First-principles data

cubic CuFe2O4 by r2SCAN+rVV10 -> ρ 5.47 g/cc, energy relative to competing phases 117 meV/atom, cohesive energy per atom 4.97 eV/atom, N(E_F) 0.35 per eV per atom; vs expt.: density 5.42 g/cm³ (cubic spinel, X-ray density)
K3FeO4 in Pnma by DFT (r2SCAN) -> ρ 2.91 g/cc, energy relative to competing phases -24 meV/atom, cohesive energy per atom 3.93 eV/atom
K2TiH6 in Fm-3m by r2SCAN with independent particles and r2SCAN's gap, where absorption reaches 1 per μm (remark: by direct transitions alone, 0.12 eV above the indirect gap) -> photon energy at which the absorption coefficient reaches 1 μm⁻¹ 2.35 eV
LiCaBO3 in P-1 by DFT (r2SCAN) -> ρ 2.65 g/cc, energy relative to competing phases 16 meV/atom, cohesive energy per atom 5.92 eV/atom
Ba2AgAuP2 in P-6m2 by hybrid DFT (HSE06) -> theoretical electronic band gap 0.1 eV
Cr3MoS6 in R-3 by DFT (r2SCAN) -> highest magnetic moment on any atom 2.75 μ_B, magnetic polarization J 0.00 T, magnetic energy difference ΔE = E_other − E_FM (lowest-energy other order) -32.6 meV per magnetic atom
anatase-type SnO2 by DFT (r2SCAN) -> ρ 6.13 g/cc, energy relative to competing phases 86 meV/atom, cohesive energy per atom 4.76 eV/atom; vs expt.: SnO2 (P42/mnm): cohesive energy 1381.1 kJ/mol (standard enthalpy of atomisation at 298 K); SnO2 (cassiterite, P42/mnm): density 7 g/cm³ (synthetic)
CsKBi2 in P212121, temperature: 300 by Boltzmann equation in PET-MAD, on a structure that the potential relaxed and DFT didn't -> MLIP-BTE fraction of phonon thermal conductivity arising from intermode tunneling at 300 K 26 %, fractional four-phonon scattering rate Γ_4/Γ_tot of heat-carrying phonons at 300 K from the Boltzmann transport equation (BTE) using an ML interatomic potential 16 %, phonon mean free path at 50% cumulative lattice thermal conductivity at 300 K (BTE, machine-learning potential) 8.5 nm
Ba2Sr2MoRuO8 in Amm2 by DFT (PBE) -> bulk modulus 120 GPa
WMoGe in P3m1 by PET-OMat-S (machine-learned potential) -> lowest zone-centre optic mode frequency (negative when imaginary) 31.26 cm⁻¹
AcAg in Pm-3m by DFT (r2SCAN) -> ρ 9.00 g/cc, energy relative to competing phases 11 meV/atom, cohesive energy per atom 3.47 eV/atom, N(E_F) 0.54 per eV per atom
rorisite (CaFCl) in P4/nmm, (001) plane strained biaxially by -1.5% by optB88-vdW -> average volume per atom 17 Å³/atom; vs expt.: unstrained CaFCl (P4/nmm): volume 17.23 Å³/atom (diffraction)